compound	symmetry	case	method	remark	result	measured
Co6ZnGa5	Cmmm	-	r²SCAN	-	shear modulus 96.7 GPa; Young's modulus 243 GPa; Poisson ratio 0.26; density 9.11 g/cm³; hydrostatic bulk modulus 165 GPa; universal anisotropy index 0.59	-
melt-quenched amorphous Se55Ga25As13Sb7	-	-	r2SCAN with HSE06's shift	a learned potential made the glass	refractive index at 1550 nm 2.888	-
Ba2Pt6InAl	R-3m	-	r²SCAN	-	width of hyperbolic range 0.00 eV; mean interband ε2 from 800 to 2500 nm 34	-
orthorhombic silver rhodium fluoride (Ag3RhF8)	C222	-	r²SCAN	-	states at the Fermi level 0.25 per eV per atom	-
orthorhombic lithium silver palladium fluoride (LiAgPd2F8)	Cmmm	-	r²SCAN	-	computed band gap 0.26 eV	-
hexagonal magnesium tungsten boride (MgWB4)	P6/mmm	-	r²SCAN	-	interband ε2 (3 eV) 15; interband ε2 (5 eV) 9.5	-
cubic antiperovskite AuK3O	-	-	HSE06 with spin–orbit coupling	-	undoped Seebeck coefficient with scattering by density of states (900 K) -775 μV/K	-
orthorhombic InSbSe3	Pnma	-	HSE06	-	computed band gap 1.63 eV	band gap = 0.92 eV (optical measurement)
PaRuB4	Cmmm	-	r²SCAN	-	states at Fermi level with spin-orbit coupling 0.40 per eV per atom	-
Sc2Rh5GaB2	P4/mbm	(210) surface, ending in Sc over Rh2Ga (out of Rh3Ga) and Sc	r²SCAN	-	work function 4.14 eV	-
Sc4ZrRu	P4/mmm	-	r²SCAN	-	quadrupole coupling size (Ru) 56.5 MHz; highest NQR line (Ru) 16.9 MHz	-
tetragonal Ba-Zn compound Ba4Zn3	I4/mmm	-	r2SCAN+rVV10	-	colour CIELAB (L*) 78; colour CIELAB (a*) 1; colour CIELAB (b*) -2; colour CIELAB (C*) 2	-